KIrBeH6 (P312)
functional: r2SCAN+SOC
valence-band spin splitting: 140 meV
α (VB spin splitting): 0.48 eV Å
conduction-band spin splitting Δc: 140 meV

LaSnF₇ (P2₁/c)
functional: r2SCAN
formation energy from the elements: -3.52 eV atom⁻¹

CaYPdCu (Amm2)
functional: r2SCAN
reflectance at 450 nm: 48 %
reflectance at 550 nm: 56 %
reflectance at 633 nm: 57 %
reflectance at 650 nm: 58 %

Tb₃FeGaS₇ (P6₃)
functional: r2SCAN
root-mean-square displacement of Tb along one axis at 298 K: 0.093 Å
root-mean-square displacement of Fe along one axis at 298 K: 0.108 Å
root-mean-square displacement of Ga along one axis at 298 K: 0.089 Å
root-mean-square displacement of S along one axis at 298 K: 0.091 Å

Y2Ru3Ge5 (Ibam)
functional: r2SCAN
bare Drude plasma energy: 1.55 eV
smallest principal value of unscreened ħω_p: 0.86 eV
energy of the lowest-lying plasmon: 18.41 eV
total solar absorptance of an opaque surface: 52 %
daylight transmittance of a 10 nm film: 26 %
width of the energy range where the principal components of Re ε differ in sign: 0.00 eV

Ni2ZnB (C2/m)
functional: r2SCAN
computed bandgap energy: 0.00 eV

GdCd₂Sn (I4/mmm)
functional: r2SCAN
largest local moment: 7.23 μB
volume magnetization μ0M: 0.00 T
absolute spin polarisation at the Fermi level: 0.00 %
energy advantage of parallel spin alignment over the best alternative arrangement: -6 meV per magnetic atom

MgV₂S₆ (C2/m), -3% biaxial strain parallel to (001)
functional: PBEsol
remark: without LO-TO splitting
highest Γ-point phonon frequency: 546 1/cm

Fr₂AgInBr₆ (Fm-3m)
functional: r2SCAN+rVV10
energy above the hull (EAH): 0.0 meV/atom
calculated density: 5.72 g/cc
formation energy with SOC: -1.352 eV atom⁻¹

BeGeAsP (Cc)
functional: r2SCAN
remark: signs depend on the cell's orientation
ionic contribution to the Pockels coefficient r23: 0.20 pm/V
ionic contribution to the Pockels coefficient r13: -0.23 pm/V
ionic contribution to the Pockels coefficient r42: 0.33 pm/V
ionic contribution to the Pockels coefficient r51: -0.35 pm/V
ionic contribution to the Pockels coefficient r11: 0.19 pm/V
ionic contribution to the Pockels coefficient r62: 0.09 pm/V

Li₆CdIn (Amm2)
functional: r2SCAN
g(EF): 0.30 per eV per atom

CoInAlSe₄ (I-4)
functional: HSE06
average volume per atom: 26.1 Å³/atom

Sr₂YCu₂NiO₇ (Ima2)
functional: r2SCAN+U
Y 4d orbital occupancy per atom: 1.2
mean energy of the filled yttrium 4d states measured from the valence band edge: -3.39 eV
Cu 3d orbital occupancy per atom: 9.2
mean energy of the filled copper 3d states measured from the valence band edge: -3.79 eV
Ni 3d orbital occupancy per atom: 7.9
mean energy of the filled nickel 3d states measured from the valence band edge: -4.18 eV

Ba₂Cu₂ThS₅ (C2/m)
functional: r2SCAN
zz component of the Ba electric-field-gradient tensor in its principal axis system: 5.07 ×10²¹ V/m²
asymmetry parameter η of the Ba EFG tensor: 0.83
size of the Ba NMR quadrupolar coupling CQ: 28.9 MHz
highest NQR transition frequency for Ba: 16.1 MHz
zz component of the Cu electric-field-gradient tensor in its principal axis system: 1.55 ×10²¹ V/m²
asymmetry parameter η of the Cu EFG tensor: 0.54

HfSn₃O₈ (Pm), using the HfTi₃O₈ cell parameters
functional: PBEsol
low-frequency dielectric constant: 7.0

LaCu₄P₃ (P4/nmm)
functional: isotropic Eliashberg theory in r2SCAN
r2SCAN-based isotropic Migdal–Eliashberg critical temperature corrected for spin-orbit interaction where applicable: 0.0 K

beta-As2Te3 (R-3m)
functional: GW (G0W0@HSE06)
computed min. direct gap: 0.45 eV
renormalisation factor Z at the valence-band maximum: 0.77
quasiparticle weight at the conduction band minimum: 0.78
computed band gap with SOC: 0.32 eV
computed smallest direct gap including spin–orbit coupling (SOC): 0.35 eV
experimental value: As2Te3 (C2/m): band gap 0.43 eV; As2Te3 (monoclinic, C2/m): band gap 1.0 eV (0 K)

monoclinic ZrO2 (P21/c), Cl on O's site next to Mg on Zr's site
functional: PBE0
charge-state transition level (-1/-2) referenced to the VBM: 5.59 eV

BaNi₁₂B₆ (R-3m)
functional: r2SCAN
modulus of rigidity: 98.2 GPa
E: 248 GPa

BiCuIrO₅ (Cc)
functional: r2SCAN
formation energy from the elements: -0.89 eV atom⁻¹

AgPuBr₅ (C2/c)
functional: r2SCAN+rVV10
electron effective mass m*: 8.90 m0

Tl₂Ge₂Se₅ (C2/c)
functional: r2SCAN
bandgap (r2SCAN, SOC not included): 1.71 eV
experimental value: Tl2Ge2Se5 (monoclinic): band gap 2.0 eV

YS contact to SiGe(110)
functional: r2SCAN with HSE06 band edges
remark: this method failed its lab check
barrier height ΦBn: 0.92 eV
barrier height ΦBp: 0.11 eV

barium iridate (BaIrO₃) (C2/c)
functional: r2SCAN
average second-order on-site IFC of Ba atoms: 98 N/m
average second-order on-site IFC of Ir atoms: 482 N/m
average second-order on-site IFC of O atoms: 158 N/m